Simulation summary

Compound; Symmetry; Case; expt.; Method; Remark; Result
ordered CuSn0.5Ge0.5As2; No. 82; -; -; r2SCAN; -; volume 22.5 Å³ per atom
La2Mn2Se5; No. 46; -; -; r2SCAN+rVV10; -; "hole mass (along c) 0.23 m_e; hole mass (along b) 0.75 m_e"
La2CuIn8; No. 123; -; -; r2SCAN; -; resistivity times mean free path along worst axis 24.5 ×10⁻¹⁶ Ω m²
Ti2NbMo; No. 216; -; -; r2SCAN; -; "site moments (Nb) 0.11 μB; site moments (Mo) -0.25 μB"
Sc4Ag3Al; P4/mmm; -; -; r2SCAN; -; "mean Bader charge (Sc) 1.49 e; mean Bader charge (Ag) -1.55 e; mean Bader charge (Al) -1.33 e"
I4/mcm Zr2Si(101) on F-43m GaP(110); -; -; -; r2SCAN+rVV10; -; "shortest distance across 2.46 Å; interface dipole -1.17 eV"
Rb2As2P; No. 69; -; -; r2SCAN+rVV10; -; "energy above hull 19 meV/atom; cohesive energy 2.79 eV/atom; density 3.49 g/cm³"
ternary skutterudite Ge3Ir2S3; No. 148; -; -; HSE06; -; theoretical band gap 1.59 eV
Ti2S; No. 58; for T = 300 K; -; r2SCAN; -; "median free path (heat carriers) 41 nm; median speed (heat carriers) 3.8 km/s; median lifetime (heat carriers) 9.9 ps"
Ru2Pt2Ni5; No. 12; -; -; PBEsol; -; mean distance from the Ru site to its 12 nearest neighbours 2.576 Å
CaRuO3; No. 62; -; -; r2SCAN; -; mean linear thermal expansion (1000 K) 10.9 ppm/K
K3La2PaS6; No. 12; -; -; HSE06; -; theoretical band gap 0.00 eV
spinel MgSc2Se4; No. 227; -; optical gap = 2.3 eV (a weak edge, below a stronger one near 2.8 eV, at 295 K, from a Tauc plot of absorption, on a powder); r2SCAN; -; theoretical least direct gap 1.53 eV
Ag6AlF12; No. 148; -; -; r2SCAN; -; "mean phonon frequency (Ag) 110 cm-1; mean phonon frequency (Al) 433 cm-1; mean phonon frequency (F) 242 cm-1"
LaNiGa2; No. 166; -; -; r2SCAN; -; "nearest neighbours (Ni–Ga) 2.46 Å; nearest neighbours (La–Ga) 3.16 Å"
Sr5Sn2P6; Pbam; (110) surface, ending in Sr over P, Sr and SnP2; -; r2SCAN+rVV10; -; surface energy 0.91 J/m²
AlVO4; P63mc; -; -; HSE06; -; theoretical band gap 4.95 eV
ZnPd2SiO5; No. 17; -; -; r2SCAN; -; volume 12.4 Å³ per atom
Co2NbSb; No. 225; -; -; r2SCAN; -; net magnetic moment 0.00 μB per atom
Ni5Ag3In4; No. 156; ε_[11-20] = +1.5%, uniaxial; -; PBEsol; doubtful; energy relative to the unstrained cell 0.036 meV/atom
AuAlS2; No. 194; p-type carriers; -; r2SCAN + spin-orbit coupling; -; "highest power factor over relaxation time (600 K) 90 ×10¹⁰ W/(m K² s); highest power factor over relaxation time (900 K) 130 ×10¹⁰ W/(m K² s)"
AgCu2SbS4; No. 121; missing Sb atom, optimal growth conditions for forming the defect; -; r2SCAN with HSE06 band edges; further charges may be stable; "formation energy with Fermi level at valence band top (charge +1) 1.00 eV; formation energy with Fermi level at valence band top (charge 0) 1.66 eV; formation energy with Fermi level at valence band top (charge -1) 2.58 eV; formation energy with Fermi level at valence band top (charge -3) 4.71 eV"
orthorhombic ErCrO3; -; -; -; r2SCAN+U and HSE06; -; "electronic permittivity 4.59; ionic permittivity 10.8; refractive index 2.14; birefringence 0.038; reflectance below the gap 0.132; electronic polarisability 6.97 Å³ per formula unit"
Li2PbSiSe3S; No. 8; -; -; HSE06; -; theoretical band gap 2.56 eV